r2SCAN+D3(BJ)-ATM run on zinc-blende ZnSe (F-43m) finished: atomic volume = 22.5 Å³ per atom; vs observed: volume = 22.76 Å³/atom (diffraction)
r2SCAN meta-GGA run on tetragonal Rh3PdZn4 (I4/mmm) finished: atomic volume = 13.4 Å³ per atom
r2SCAN+rVV10 run on rhombohedral Y8GeSb4Se3 (R-3m) finished: atomic volume = 26.8 Å³ per atom
SG4 run on orthorhombic WIr2Co (Cmcm) finished: atomic volume = 13.4 Å³ per atom